Simulation summary

[rev-vdW-DF2] tetragonal tin monoxide, free-standing 2D crystal, 3 layers: cleavage energy = 0.42 J/m²
[r²SCAN+rVV10] orthorhombic Hg₄CdO₅ (space group Ama2): density = 10.63 g/cm³, energy above competing phases = 19 meV/atom, cohesive energy = 2.46 eV/atom
[DFT (PBEsol)] chalcopyrite CuGaTe2 (space group I-42d): calculated smallest direct gap = 0.351 eV; vs expt.: band gap = 1.23 eV (chalcopyrite)
[DFT (r2SCAN)] CuPtPS2 (space group Cmc21): formation energy = -0.55 eV per atom
[PET-OMAD-S+D3(BJ) (machine-learned potential)] trigonal HfSSe (space group P3m1), free-standing 2D crystal, 1 layer: cleavage energy = 0.67 J/m²
[DFT (r2SCAN)] rock-salt zirconium carbide (space group Fm3̄m): volume = 13.0 Å³ per atom; vs expt.: volume = 12.98 Å³/atom (298 K, diffraction)
[r²SCAN+U] cubic RbVCl₃ (space group Pm3̄m): density = 3.19 g/cm³, energy above competing phases = 41 meV/atom
[DFT (PBEsol)] trigonal GaBNP (space group P3m1), +3.6% biaxial strain in the (0001) plane (remark: doubtful: the gap is so narrow that the bands may be inverted): hole mass (harmonic mean over directions) = 0.369 m_e
[hybrid DFT (HSE06)] cubic LiAgPo (space group F4̄3m): calculated least direct gap = 0.46 eV, calculated band gap with spin-orbit coupling = 0.00 eV
[DFT (PBE)] trigonal LiMgCu₂P₂ (space group P3̄m1): density = 4.26 g/cm³, energy above competing phases = 71 meV/atom, cohesive energy = 3.23 eV/atom, states at Fermi level = 0.53 per eV per atom
[DFT (PBEsol)] trigonal NbTaN₂ (space group P3̄m1), on the lattice of HfTaN2: resistivity from phonons at 300 K (in the basal plane) = 28.16 μΩ cm, resistivity from phonons at 300 K (along c) = 41.71 μΩ cm, electrons' mean free path at 300 K = 5.522 nm
[DFT-LDA] WC-type tantalum carbide (space group P6̄m2): density of states within about 0.2 eV of the Fermi level = 0.803 states/eV per atom, mean Fermi velocity = 3.772 10⁵ m/s
[DFT (r2SCAN)] GeSc2SeTe3 (space group Imm2), +1.6% uniaxial strain along [010] (remark: doubtful): shortest distance from Ge to its first shell of neighbours = 2.797 Å, longest distance from Ge to its first shell of neighbours = 3.173 Å
[hybrid DFT (HSE06)] orthorhombic CuInGeS₄ (space group Imma): calculated band gap = 0.79 eV
[PET-OMat-S (machine-learned potential)] rhombohedral CuZnSTe (space group R3m): shear modulus (Hill average) = 11.95 GPa, Young's modulus (Hill average) = 33.45 GPa, elastic constant C11 = 72.67 GPa, elastic constant C12 = 56.35 GPa, elastic constant C13 = 37.23 GPa, elastic constant C33 = 94.47 GPa
[r²SCAN+rVV10] hexagonal zirconium triiodide (ZrI₃) (space group P6₃/mcm): least plasma energy over polarisations = 0.76 eV, share of sunlight that a flat surface absorbs = 74 %, plasmonic quality −ε1/ε2 at 633 nm = 0.00, reflectance at 633 nm = 15 %, transmittance of daylight through a film 10 nm thick = 88 %, contrast of the reflectance between polarisations at 633 nm = 14 points
[r²SCAN+rVV10] rhombohedral HgHfF₆ (space group R3̄): density = 6.77 g/cm³, energy above competing phases = 65 meV/atom, cohesive energy = 4.72 eV/atom
[DFT (PBEsol)] monoclinic K₂Sn₂O₃ (space group Cm): formation energy = -1.47 eV per atom
[HSE06+D3] monoclinic bismuth zinc titanate (Bi₂ZnTiO₆) (space group Cm): calculated least direct gap = 3.86 eV, density = 7.81 g/cm³, energy above competing phases = 44 meV/atom
[r²SCAN+rVV10] tetragonal InGaTe₅ (space group I4̄): density = 5.92 g/cm³, energy above competing phases = 2 meV/atom, cohesive energy = 2.89 eV/atom
[PW91] L12 TiZn₃: density of states within about 0.2 eV of the Fermi level = 0.793 states/eV per atom, mean Fermi velocity = 3.560 10⁵ m/s
[hybrid DFT (HSE06)] monoclinic MnSbS₂Br (space group C2/m): calculated band gap = 2.26 eV
[DFT (r2SCAN)] cubic TaMnFeBe (space group F4̄3m): density = 9.82 g/cm³, cohesive energy = 4.85 eV/atom, states at Fermi level = 0.429 per eV per atom
[DFT (r2SCAN)] tetragonal strontium stannate: hole mass in the heaviest direction = 3.24 mₑ, holes' distance to the next band at their edge = 0.43 eV, electrons' least distance to the next band, among the states near their edge = 3.49 eV, holes' least distance to the next band, among the states near their edge = 0.00 eV, distance from the electrons' edge to the other spin's = 0.00 eV, distance from the holes' edge to the other spin's = 0.00 eV